crystal	space group	case	functional	remark	result	experimental value
InTi4N2S	P-6m2	-	r2SCAN	metallic, and in good metals electrons carry most of the heat	κel at 300 K from the Wiedemann–Franz relation 22 W/mK; bulk modulus divided by modulus of rigidity 1.51; longitudinal wave speed cL 7.30 km/s; shear sound velocity 4.33 km/s; mean sound speed 4.79 km/s; Debye temperature (ΘD) 603 K; glass limit of κ_lat 1.6 W/mK	-
Rb2MnF4	I4/mmm	-	r2SCAN+U	without LO-TO splitting	highest Γ-point phonon frequency 391 cm⁻¹	-
PuNp2Sr3N6	No. 12	-	r2SCAN	-	m(Np) 2.58 Bohr magnetons; m(Pu) 3.96 Bohr magnetons	-
LaBaS2	No. 12	-	PBEsol	-	average volume per atom 27.5 A^3/atom	-
InPd2Au2	No. 12	-	SevenNet-l3i5 (machine-learned potential)	-	lowest q = 0 optical phonon frequency ν_opt (minus sign if imaginary) 68.85 cm⁻¹	-
Sc3Ag8	C2/m	-	r2SCAN	-	R at λ = 450 nm 45 %; R at λ = 550 nm 51 %; R at λ = 633 nm 55 %; R at λ = 650 nm 56 %	-
KHC2O4	P21/c	-	HSE06	-	calculated electronic band gap 4.67 eV	-
picotpaulite (TlFe2S3)	-	-	PBEsol	-	average volume per atom 19.0 A^3/atom	volume 22.03 Å³/atom (diffraction)
strontianite (SrCO3)	Pnma	Cl on O's site, site 4c at 0.1 0.25 0.59, in the growth that favours it most	r2SCAN with HSE06 band edges	-	E_f(q = +1, EF = E_VBM) -0.27 eV; E_f(q = 0, EF = E_VBM) 2.99 eV; E_f(q = -1, EF = E_VBM) 6.48 eV	-
Zn4Pd13La6	No. 229	-	r2SCAN	-	calculated electronic band gap 0.00 eV	-
PbI2/Sb2Te3 van der Waals heterostructure	-	-	r2SCAN+rVV10	-	interfacial binding energy (Eb) 10.72 meV/Å²; vdW gap width 3.734 Å	-
Y2C3N6	No. 12	Mg atom occupying an Y lattice site (Mg_Y)	r2SCAN with HSE06 band edges	further charges may be stable	(0/−) charge transition level above the VBM 1.04 eV; (0/−) charge transition level below the CBM 2.53 eV	-
SnMnCs2O4	No. 29	-	r2SCAN+U	-	G-modulus 18 GPa; Young's modulus E 49 GPa	-
C10H9Cl2HgN3	P-1	-	r2SCAN+rVV10	-	elastic constant C44 3.3 GPa; elastic constant C55 7.7 GPa; elastic constant C66 4.4 GPa; elastic constant C14 1.4 GPa; elastic constant C15 -0.4 GPa; elastic constant C16 0.5 GPa	-
ZnCoTiP3O12	No. 161	-	r2SCAN+U	-	convex hull distance ΔE_hull 35 meV per atom; ρ 3.53 g/cm3	-
MnC2N2S2	No. 2	-	MN15	-	largest local magnetic moment (spin contribution) 4.495 Bohr magnetons	MnC2N2S2 (C2/m): ordered moment 4.02 μB (for Mn, 1.5 K, neutron powder diffraction)